r2SCAN meta-GGA run on CaNi2P2 (space group I4/mmm) finished: mean atomic volume = 14.1 Å3/atom
HSE12s run on CuIn3Sb2S2 (space group P-4m2) finished: mean atomic volume = 27.8 Å3/atom
r2SCAN meta-GGA run on WIn2OF5 (space group I4mm) finished: mean atomic volume = 18.5 Å3/atom
DFT (PBEsol) run on InGa3PAs2Sb (space group P1) finished: mean atomic volume = 24.7 Å3/atom
rSCAN run on TiNi4Al5 (space group P4/mmm) finished: mean atomic volume = 12.5 Å3/atom
MACE-MPA-0 (machine-learned potential) run on TiMnIrNi (space group Pmmm) (remark: not the ground state) finished: mean atomic volume = 13.5 Å3/atom
r2SCAN meta-GGA run on HfRuAl (space group Cmcm) finished: mean atomic volume = 16.8 Å3/atom
r2SCAN meta-GGA run on ordered Zr0.5Ti0.5As0.5P0.5 (space group P-6m2) finished: mean atomic volume = 17.8 Å3/atom
r2SCAN meta-GGA run on NpGa4 (space group Imma) finished: mean atomic volume = 18.9 Å3/atom
DFT-LDA run on IrCuO4 (space group Cmmm) (remark: doubtful) finished: mean atomic volume = 9.9 Å3/atom
SCAN run on Ag2MoI4O14 (space group C2/c) finished: mean atomic volume = 14.5 Å3/atom; vs experiment: volume = 14.80 Å³/atom (293 K, diffraction)
r2SCAN+rVV10 run on Mn3In2Cl8 (space group P63/mmc) finished: mean atomic volume = 26.7 Å3/atom